Calculations on ZnCo2Ca (R3m) with r²SCAN yield an energy above hull of 110 meV/atom, a cohesive energy of 3.27 eV/atom, a states at Fermi level of 0.47 per eV per atom, an unenhanced Sommerfeld coefficient of 4.44 mJ/(mol K²) and a density of 5.16 g/cm³.
With r²SCAN, we obtain for Pt4Ni4Mn (I4/mmm) an energy above hull of 34 meV/atom, a cohesive energy of 5.19 eV/atom, a states at Fermi level of 0.73 per eV per atom, an unenhanced Sommerfeld coefficient of 15.39 mJ/(mol K²), a density of 15.01 g/cm³ and a formation energy with spin-orbit coupling of -0.229 eV/atom.
With r²SCAN, we obtain for ordered Hf0.5Zr0.5Rh3 (P4/mmm) an energy above hull of 0.0 meV/atom, a cohesive energy of 6.35 eV/atom, a states at Fermi level of 0.76 per eV per atom, an unenhanced Sommerfeld coefficient of 7.16 mJ/(mol K²), a density of 12.2 g/cm³ and a formation energy with spin-orbit coupling of -0.760 eV/atom.
With r²SCAN, we obtain for AgRuZrSc (P4mm) an energy above hull of 68 meV/atom, a cohesive energy of 5.15 eV/atom, a states at Fermi level of 0.85 per eV per atom, an unenhanced Sommerfeld coefficient of 8.00 mJ/(mol K²) and a density of 7.73 g/cm³.
With r²SCAN+U, we obtain for MgCoFe4O8 (R3m) an isochoric heat capacity (50 K) of 22 J/(mol K), an isochoric heat capacity (100 K) of 88 J/(mol K), an isochoric heat capacity (200 K) of 204 J/(mol K), an isochoric heat capacity (298 K) of 266 J/(mol K), an isochoric heat capacity (600 K) of 325 J/(mol K) and an isochoric heat capacity (1000 K) of 340 J/(mol K).
With r²SCAN, we obtain for CuSi3P4 (Fmm2) an energy above hull of 73 meV/atom, a cohesive energy of 4.11 eV/atom, a states at Fermi level of 0.19 per eV per atom, an unenhanced Sommerfeld coefficient of 3.52 mJ/(mol K²) and a density of 3.15 g/cm³.
In experiments on MgSe (Fm-3m), the density is 4.2 g/cm³ (rock salt), the bulk modulus is 62.8 GPa (powder, energy-dispersive X-ray diffraction under pressure) and the heat capacity is 47.98 J/(mol K) (rock salt, 298 K). Calculations on rock salt magnesium selenide (MgSe) with r²SCAN yield a volume at 300 K of 20.85 Å³/atom, a density at 300 K of 4.11 g/cm³, a static bulk modulus of 66 GPa, a bulk modulus at 0 K of 65 GPa, a bulk modulus at 300 K of 62 GPa and a heat capacity at constant pressure at 300 K of 48.4 J/(mol K).
In experiments on Yb2Se3 (Fddd), the density is 7.33 g/cm³ (orthorhombic) and the formation enthalpy is -965.7 kJ/mol (298 K, direct synthesis calorimetry). Calculations on Sc2S3-type diytterbium triselenide (Yb2Se3) with r²SCAN+rVV10 yield an energy above hull of 93 meV/atom, a cohesive energy of 4.36 eV/atom, a states at Fermi level of 0.72 per eV per atom, an unenhanced Sommerfeld coefficient of 8.50 mJ/(mol K²), a density of 7.05 g/cm³ and a formation energy with spin-orbit coupling of -1.878 eV/atom.
With PBEsol+DMFT, we obtain for AlFe5Ti4 (P4/mmm) an electronic heat capacity coefficient γ of 10.71 mJ/(mol K²).
Calculations on IrY2Se5 (Cm) with PET-MAD, harmonic, on a structure that the potential relaxed and DFT didn't yield a ratio of the lowest phonon gap's upper edge to its lower (1 if there is no gap) by a learned potential of 1, a zero-point energy by a learned potential of 27.4 meV per atom and a vibrational entropy at 298 K by a learned potential of 292.8 J/(mol K).
With r²SCAN, we obtain for MnPd6Zn3 (P21/m) an energy above hull of 6 meV/atom, a cohesive energy of 3.74 eV/atom, a states at Fermi level of 0.26 per eV per atom, an unenhanced Sommerfeld coefficient of 6.2 mJ/(mol K²) and a density of 10.3 g/cm³.
With PBEsol+DMFT, we obtain for Mo5Sc (C2/m) (at a pressure of 12 GPa) an electronic heat capacity coefficient γ of 9.540 mJ/(mol K²).